First-principles data

Within PBEsol, the titanium molybdenum nitride Ti3MoN4 (space group R-3m) (biaxial ε∥ = +2%, (0001) plane) is found to have a density of states N(E) averaged over approximately EF ± 0.2 eV of 0.476 states/eV per atom, a strain energy of 11.04 meV per atom and an average of the two in-plane principal stresses (tension taken as positive) of 9.467 GPa.
the platinum oxide PtO2 (space group Pa-3) was studied in HSE06, where its me* equals 0.51 m_0.
3C-Ag (111) on rhombohedral RbDyO2 (10-14) was studied in r²SCAN+rVV10 (remark: this method failed a lab check: work of separation), where its work of separation equals 0.66 J/m2.
the titanium vanadium oxide TiVO4 (space group Cm) was studied in r²SCAN+U, where its Curie point temperature equals 32 K, its TMF equals 43 K, its Weiss temperature θW equals 43 K, its width of the magnon spectrum equals 33 meV, its magnon stiffness constant D equals 67 meV Å² and its exchange stiffness constant equals 0.40 pJ/m.
Y3MgRhIr2In2 (space group Amm2) was studied in r2SCAN, where its reflectance dip wavelength equals 610 nm and its R_min at the reflectivity dip equals 50 %.
Within r2SCAN, Zn3SeS2 (space group Cc) is found to have a constant-volume specific heat capacity at 298 K of 0.405 J g⁻¹ K⁻¹.
CmZnAsO (space group P4/nmm) was studied in r2SCAN, where its net magnetic moment equals 0.00 μB per formula unit.
Within r²SCAN+rVV10, Si0.4La0.37Al0.23O1.7 glass (remark: a learned potential made the glass) is found to have a mass per unit volume of 4.253 g/cm³, a tensile modulus of 84.712 GPa, a mean coordination of the cations of 5.295, a mean bond distance of 2.113 Å and a formation energy of -3.358 eV atom⁻¹.
The point defect Cu(Zn) (site 2 of 3) in magnesium zinc oxide Mg2Zn5O7 (space group Immm) (20% Cu doping) was studied in r2SCAN, where its unit-cell parameter a equals 3.063 Å, its cell parameter along the b axis equals 4.178 Å, its c equals 21.48 Å, its avg. dopant–NN distance (6 neighbors) equals 2.221 Å and its change in cell volume per atom equals 1.840 %.
caoxite (CaC2O4·3H2O) was studied in r²SCAN+rVV10, where its G-modulus equals 13.6 GPa, its tensile modulus equals 35.4 GPa, its Poisson coefficient equals 0.31, its crystal density equals 1.96 g/cm³, its B equals 26.5 GPa and its AU equals 3.0.
intermetallic HfPt7 (space group I4/mmm) was studied in r2SCAN, where its Fermi-level DOS projected onto Hf 5d orbitals (per eV per Hf atom) equals 0.12 and its Fermi-level DOS projected onto Pt 5d orbitals (per eV per Pt atom) equals 0.96.
VCoP (space group P21/m) was studied in r2SCAN, where its mean Bader basin volume V_Bader of V equals 9.3 Å^3, its mean Bader basin volume V_Bader of Co equals 10.4 Å^3 and its mean Bader basin volume V_Bader of P equals 14.4 Å^3.
intermetallic TaPd5Al4 (space group P4/mmm) was studied in r2SCAN, where its enthalpy of formation equals -0.76 eV atom⁻¹.
Within r2SCAN, intermetallic Ca2RhAl3 (space group R-3m) is found to have a Fermi-level DOS projected onto Ca 3d orbitals (per eV per Ca atom) of 0.35, a Fermi-level DOS projected onto Rh 4d orbitals (per eV per Rh atom) of 0.47 and a Fermi-level DOS projected onto Al 3p orbitals (per eV per Al atom) of 0.39.
Within r2SCAN, Ni5CuGa3 (space group P63/mcm) is found to have an imaginary part of the dielectric constant due to interband transitions at 3 eV of 9.3 and an imaginary part of the dielectric constant due to interband transitions at 5 eV of 8.7.
Within PBEsol, Be3Mn3Se4Te2 (space group P3m1) (remark: not the ground state) is found to have a density of states N(E) averaged over approximately EF ± 0.4 eV of 0.497 states/eV per atom, a degree of spin polarisation around EF of -41.72 % and a largest atomic spin magnetic moment of 4.036 μ_B.
Sr3AlSbO7 (space group I4mm) was studied in r²SCAN shifted to the HSE06 gap, where its refractive index in the long-wavelength limit equals 1.86, its high-frequency dielectric constant equals 3.44, its n at 589 nm equals 1.89, its birefringence in the long-wavelength limit equals 0.044, its birefringence Δn at 589 nm equals 0.051 and its constringence equals 38.
gamma-Cu9In4 (under 2.5 GPa pressure) was studied in LDA, where its theoretical energy band gap equals 0.00 eV.
Within r2SCAN, the magnesium tantalum selenide MgTa4Se8 (space group P63/mmc) is found to have an atomic volume of 21.7 Å³/atom.
the rubidium calcium uranium telluride Rb2CaUTe4 (space group P2/m) was studied in r²SCAN+rVV10, where its formation energy relative to the convex hull equals 0.0 meV per atom, its atomisation energy per atom equals 3.89 eV atom⁻¹, its crystal density equals 5.24 g/cm³ and its E_form (SOC) equals -1.397 eV atom⁻¹.
Within r2SCAN, MnGa2SeS3 (space group P1) is found to have a me* (DOS) of 2.6 m_0, an effective density of states for electrons at room temperature of 1.1e+20 cm^-3, an energy of the next same-spin conduction band above the lowest conduction band of 0.05 eV, a hole mass of 2.0 m_0, a valence band DOS mass of 3.2 m_0 and an effective density of states for holes at room temperature of 1.4e+20 cm^-3.
Within r²SCAN+rVV10, body-centered cubic Nb (110) on cubic CaS (100) is found to have a minimum interfacial distance of 2.62 Å and a potential step due to the interface dipole of 2.44 eV.
Within HSE06, CaMo2O4 (space group I41/amd) (+1.2% uniaxial strain along [100]) is found to have a net magnetization of 0.00 μB/atom.
Within r2SCAN, the (130) surface of Ca2GaAlO5 (space group Pnma) is found to have a surface energy σ of 1.43 J/m2.
Within r2SCAN, intermetallic Ag5Au6Ga (space group Immm) is found to have an absorptive part ε2 of the interband dielectric function averaged from 800 to 2500 nm of 25.
RbAsSe3 (space group P21) was studied in r²SCAN+rVV10 shifted to the HSE06 gap, where its theoretical blueshift of the absorption onset from the bandgap equals 0.03 eV, its direct absorption onset at α = 10 μm⁻¹ equals 2.34 eV, its α_direct at λ = 589 nm equals 3.4 per μm and its ideal PCE at 0.5 μm absorber thickness (direct transitions only) equals 22.8 %.
The (100) facet of tetragonal double perovskite Ba2YTaO6 (5.9 Å thick) was studied in HSE06, where its theoretical energy band gap equals 4.58 eV. In experiments on bulk Ba2YTaO6 (Fm-3m), the band gap is 4.6 eV (powder, diffuse reflectance).
Within r2SCAN, the magnesium zirconium oxide MgZrO3 (space group R3c) is found to have a bulk modulus of 161 GPa.
Within r2SCAN, intermetallic ZrRu2 (space group P63/mmc) is found to have an imaginary part of the dielectric constant due to interband transitions at 3 eV of 24 and an imaginary part of the dielectric constant due to interband transitions at 5 eV of 11.
Within r2SCAN, Sc4SiTe3 (space group P2/c) is found to have a bulk modulus of 67 GPa.
cubic InAs (100) with an orthorhombic PtGeSe (010) overlayer was studied in r²SCAN+rVV10 with HSE06 band edges, where its hole barrier from PtGeSe into InAs equals -0.03 eV and its electron barrier from InAs into PtGeSe equals 0.58 eV.
Within PBEsol, Na substituting for Sr in SrYIr4 (space group F-43m) (1 in 4) is found to have a density of states N(E) averaged over approximately EF ± 0.4 eV of 0.704 states/eV per atom.